DFT results

| Formula | Symmetry | System | Functional | Result | expt. |
|---|---|---|---|---|---|
| α-NaBH4 | F-43m | - | DSH | calculated smallest direct gap 10.22 eV | - |
| ScI3 | R-3 | +3% biaxial strain in the (0001) plane | LDA | calculated smallest direct gap 1.971 eV | - |
| monoclinic Sr2CaPbTe4 | P2/m | under uniaxial strain of +1% in the [001] direction | HSE06 | calculated smallest direct gap 2.815 eV; energy relative to the unstrained structure 0.526 meV per atom; tension-positive uniaxial stress 0.476 GPa | - |
| rhombohedral Ca2Cd2ZnTe5 | R3m | - | HISS+SOC | calculated smallest direct gap 1.758 eV | - |
| trigonal Ca2SnTe3 | P-3m1 | - | HSE06 | calculated smallest direct gap 1.781 eV | - |
| trigonal Al3GaN4 | P3m1 | - | PBEsol | calculated smallest direct gap 3.299 eV | Al3GaN4 (alloy, P63mc): band gap 5.2 eV (film, doped, 295 K, photoluminescence) |
| monoclinic MgSnN2 | Cm | lattice fixed to that of MgGeN2 | HSE06 | calculated smallest direct gap 2.326 eV | unstrained MgSnN2 (alloy, Fm-3m): band gap 2.3 eV |
| triclinic C4H4Cl2 | P-1 | at 4.5 GPa | sX-LDA | calculated smallest direct gap 2.651 eV | - |
| tetragonal NaLiTeO4 | I-4 | - | PBEsol | calculated smallest direct gap 3.083 eV | - |
| rhombohedral Al4C3 | R-3m | -2% biaxial strain in the (10-10) plane | DD-r2SCANH | calculated smallest direct gap 3.025 eV | - |
| rhombohedral GaAlB2N4 | R3m | at 10 GPa | r2SCAN+rVV10 | calculated smallest direct gap 4.208 eV | - |
| CdZn3Se2Te2 | P3m1 | - | GW (G₀W₀@HSE06) | calculated smallest direct gap 1.221 eV | - |
| rhombohedral Bi3InSe6 | R3m | - | LDA | calculated smallest direct gap 0.300 eV | - |
| tetragonal Li2RaGeSe4 | I-42m | - | r2SCAN | calculated smallest direct gap 1.877 eV | - |
| tetragonal Y2SiCrO8 | I-4 | - | HSE06 | calculated smallest direct gap 2.081 eV; median optical transition energy E_med 7.418 eV | - |
| tetragonal HfZr2SiO8 | I-42m | - | HSE06 | calculated smallest direct gap 6.206 eV | - |